{"compound": "Ni8Sc3Ge", "space_group": "R3m, #160", "method": "DFT (r2SCAN)", "unscreened free-electron (Drude) plasma energy [eV]": 2.50, "lowest bare plasma energy over all polarisations [eV]": 2.23, "lowest bulk plasmon energy [eV]": 13.85, "LSPR quality factor −ε′/ε″ (λ = 633 nm)": 0.21, "solar absorptance α_s (opaque) [%]": 38, "T_lum (film thickness 10 nm) [%]": 20}
{"compound": "CuMn7P12O48", "space_group": "P1, #1", "method": "hybrid DFT (HSE06)", "calculated band gap [eV]": 0.3}
{"compound": "AlBa2Ge2", "space_group": "P4_2/mmc, #131", "method": "DFT (r2SCAN)", "ΔH_f [eV atom⁻¹]": -0.3}
{"compound": "AgRhAsO6", "space_group": "P-31c", "method": "DFT (r2SCAN)", "⟨V_Bader⟩(Ag) [Å3]": 14.5, "⟨V_Bader⟩(Rh) [Å3]": 10.3, "⟨V_Bader⟩(As) [Å3]": 6.0, "⟨V_Bader⟩(O) [Å3]": 11.6}
{"compound": "In2AuBaGe", "space_group": "I4mm, #107", "method": "PET-OMAD-S (machine-learned potential)", "single-crystal elastic constant C44 [GPa]": 32.66, "ν_VRH": 0.286, "longitudinal wave speed c_L in a polycrystal [km/s]": 3.266, "isotropic aggregate V_S [km/s]": 1.787, "Debye temperature from elastic constants [K]": 202.6}
{"compound": "Cu4LaGeP2", "space_group": "P4/nmm, #129", "method": "DFT (r2SCAN)", "color coordinate L*": 76, "CIE 1976 a* coordinate": -3, "CIE 1976 b* coordinate": -4, "chroma in the CIE L*a*b* colour space": 5}
{"compound": "Co2TaTiSi2", "space_group": "Amm2, #38", "system": "(010) plane strained biaxially by -3.6%", "method": "hybrid DFT (HSE06)", "density of states within about 0.2 eV of the Fermi energy [states/eV per atom]": 0.501, "strain energy per atom [meV atom⁻¹]": 21.22, "average of the two in-plane principal stresses (tension taken as positive) [GPa]": -6.193}
{"compound": "MoN", "space_group": "P-62m, #189", "method": "hybrid DFT (HSE06)", "calculated band gap [eV]": 0.0, "measured": "MoN (P63mc): band gap 0 eV (a metal, no gap)"}
{"compound": "LaYO2CN2", "space_group": "P2/m, #10", "method": "r2SCAN+rVV10", "ΔH_f [eV atom⁻¹]": -2.4}
{"compound": "SrAgP", "space_group": "P63/mmc", "system": "Ag vacancy, in the growth that favours it most", "method": "r2SCAN with HSE06 band edges", "defect formation energy of the 0 charge state for E_F at the valence band edge [eV]": 0.18, "defect formation energy of the -1 charge state for E_F at the valence band edge [eV]": 0.19}
{"compound": "ScZn2Mg10", "space_group": "P1, #1", "system": "small pair separation", "method": "DFT-PBEsol", "density of states within about 0.4 eV of the Fermi energy [states/eV per atom]": 0.423, "pair binding energy (negative = bound) [eV]": 0.123}
{"compound": "AuRb5O2", "space_group": "Cmcm, #63", "method": "r2SCAN+rVV10", "number of 4p electrons per rubidium atom in filled states": 6.0, "occupied Rb 4p band centre relative to the VBM [eV]": -11.21, "number of 5d electrons per gold atom in filled states": 10, "occupied Au 5d band centre relative to the VBM [eV]": -3.42, "number of 2p electrons per oxygen atom in filled states": 5.4, "occupied O 2p band centre relative to the VBM [eV]": -0.35}
{"compound": "Al4PbBaSe4Te4", "space_group": "C222, #21", "system": "using the BaCaAl4Se4Te4 cell parameters", "method": "DFT (r2SCAN)", "nearest-neighbor distance averaged over all atoms [angstrom]": 2.601, "mean distance between the lead site and the 8 closest atoms [angstrom]": 3.388}
{"compound": "Rh5Sc3", "space_group": "Cmmm, #65", "method": "DFT (r2SCAN)", "bulk modulus [GPa]": 169}
{"compound": "Co2CrTi3", "space_group": "P4/mmm, #123", "method": "DFT (r2SCAN)", "imaginary dielectric function ε_2 (interband only) at 0.5 eV": 54, "imaginary dielectric function ε_2 (interband only) at 0.75 eV": 42, "imaginary dielectric function ε_2 (interband only) at 1 eV": 22, "imaginary dielectric function ε_2 (interband only) at 1.25 eV": 17, "imaginary dielectric function ε_2 (interband only) at 1.5 eV": 20, "imaginary dielectric function ε_2 (interband only) at 2 eV": 20}
{"compound": "Be8Ni4Co", "space_group": "R-3m, #166", "method": "DFT (r2SCAN)", "ΔH_f [eV atom⁻¹]": -0.3}
{"compound": "(101)-oriented TiZr2N surface", "space_group": "Immm, #71", "system": "Zr-terminated, with TiN beneath", "method": "DFT (r2SCAN)", "vertical relaxation of surface zirconium (negative towards the centre of the slab) [angstrom]": -0.21}
{"compound": "Cu2SiSe2S", "space_group": "Cmc2_1, #36", "method": "DFT (r2SCAN)", "zz component of the Se electric-field-gradient tensor in its principal axis system [×10²¹ V/m²]": 25.5, "quadrupole asymmetry parameter for selenium": 0.06, "zz component of the S electric-field-gradient tensor in its principal axis system [×10²¹ V/m²]": -11.2, "quadrupole asymmetry parameter for sulfur": 0.80, "absolute value of the nuclear quadrupole coupling constant of sulfur [MHz]": 18.8, "max. NQR freq. (S) [MHz]": 10.4}
{"compound": "Ga2ZnGeN4", "space_group": "I-42m, #121", "method": "DFT-PBEsol", "static dielectric constant κ": 11}
{"compound": "ZnAg3La4", "space_group": "P4/mmm, #123", "method": "DFT-PBEsol", "lowest optical phonon frequency at Γ (imaginary shown as negative) [cm-1]": 38.14}
{"compound": "AlSrGeH", "space_group": "P3m1, #156", "method": "rev-vdW-DF2", "lowest optical phonon frequency at Γ (imaginary shown as negative) [cm-1]": 121.8}
{"compound": "NiV2N2H6O6", "space_group": "Pnma, #62", "method": "r2SCAN+U", "zz component of the Ni electric-field-gradient tensor in its principal axis system [×10²¹ V/m²]": -9.05, "quadrupole asymmetry parameter for nickel": 0.01, "absolute value of the nuclear quadrupole coupling constant of nickel [MHz]": 35.5, "max. NQR freq. (Ni) [MHz]": 17.7, "zz component of the V electric-field-gradient tensor in its principal axis system [×10²¹ V/m²]": 4.71, "quadrupole asymmetry parameter for vanadium": 0.93}
{"compound": "C6H16Cl4N2O4Pd", "space_group": "P-1", "method": "r2SCAN+rVV10", "electron effective mass m* [m_0]": 6.90}
{"compound": "Co(0001) bonded to ZnO(10−10)", "method": "r2SCAN+rVV10 with HSE06 band edges", "Schottky barrier to the conduction band [eV]": 0.221}
{"compound": "MgF2(100) [P4_2/mnm] deposited on BaSe(100) [Fm-3m]", "method": "r2SCAN+rVV10", "W_sep [J m⁻²]": 0.625, "shortest distance across the interface [angstrom]": 2.53, "interface dipole (ID) [eV]": 1.55}
{"compound": "Na2RbBO3", "space_group": "Pmmn, #59", "system": "F_O defect, 2b (0.25, 0.75, 0.96)", "method": "r2SCAN with HSE06 band edges", "number of unpaired electrons (q = +1)": 0.00, "number of unpaired electrons (q = 0)": 1, "number of unpaired electrons (q = -1)": 0.00}
{"compound": "Pd3Mo", "space_group": "Pmm2, #25", "method": "DFT-PBEsol", "mean atomic volume [A^3/atom]": 15}
{"compound": "Ga2CuAsS2", "space_group": "I-4m2, #119", "system": "V_Ga defect, at the allowed chemical potentials that minimize its formation energy", "method": "r2SCAN with HSE06 band edges", "formation energy with the Fermi level at midgap [eV]": 2.46}
{"compound": "C7H11N3O3", "space_group": "P-1, #2", "method": "r2SCAN+rVV10", "E above hull [meV atom⁻¹]": 167, "cohesion energy [eV atom⁻¹]": 4.64, "crystallographic density D_x [g/cm³]": 1.50}
{"compound": "(001)-oriented Pd25Cu6TlS14 surface", "space_group": "Cm, #8", "method": "DFT (r2SCAN)", "r2SCAN-calculated energy of nondissociative adsorption of H2 [eV]": -0.49}
{"compound": "AuYOSe", "space_group": "P2_1, #4", "method": "DFT (r2SCAN)", "closest Y–O contact distance [angstrom]": 2.25, "closest Au–Se contact distance [angstrom]": 2.41}
{"compound": "σ-AlTa2", "space_group": "P4_2/mnm, #136", "method": "r2SCANh", "ΔH_f [eV atom⁻¹]": -0.3, "measured": "formation enthalpy -34.2 kJ/mol (298 K, Knudsen effusion mass spectrometry)"}